DFT results

| Compound | Symmetry | Theory | V/N [A^3/atom] | experimental value |
|---|---|---|---|---|
| Nd₂O₂S | #164 | GGA-PBE | 18.9 | volume = 18.31 Å³/atom (diffraction) |
| CsP₂ | #11 | r²SCAN | 37.6 | - |
| AlB2-type NbB₂ | #191 | PET-MAD-S 1.6 (machine-learned potential) | 9.3 | - |
| rock-salt ZrAs | - | r2SCAN+rVV10 | 20.2 | ZrAs (P63/mmc): volume = 20.16 Å³/atom (diffraction) |
| D022 VAl₃ | - | PET-OMAD-S (machine-learned potential) | 14.4 | - |
| Ca₂Hg₃Ge | #166 | PBE+D3(BJ) | 24.2 | - |
| ZnBe₂N₂ | #166 | GGA-PBEsol | 8.2 | - |
| LiCa₂NiN₂ | #47 | r²SCAN | 15.1 | - |
| KAu(SH)₂ | #5 | r2SCAN+rVV10 | 21.8 | - |
| Lu₂ZnO₄ | #227 | r²SCAN | 13.4 | - |
| CeSnN | #129 | r²SCAN | 22.6 | - |
| InGaAlP₃ | #44 | GGA-PBEsol | 21.9 | - |
| CeRuTl | P4/nmm | r²SCAN | 23.5 | - |
| LaThRu₂ | #221 | r2SCAN+rVV10 | 22.2 | - |
| CdMnOF₂ | #9 | r2SCAN+U | 13.7 | - |
| Mn₂RhCl₆ | #58 | r2SCAN+rVV10 | 21.3 | - |
| Al₂V₄O₁₃ | #12 | GGA-PBE | 22.2 | - |
| La₂W₃O₁₂ | #60 | r²SCAN | 24.1 | - |
| WBe₄C₃ | #194 | r²SCAN | 7.5 | - |
| K₄Ta₆O₁₇ | #65 | r²SCAN | 13.2 | - |
| Os₂Al₃ | #139 | r²SCAN | 13.7 | - |
| Hf₄Ni₄Ir₃Pt₅ | #65 | r²SCAN | 14.8 | - |
| KMo₃S₃ | #176 | r²SCAN | 21.4 | - |
| Li2CuAl3 | P63/mmc | GGA-PBE | 16.4 | - |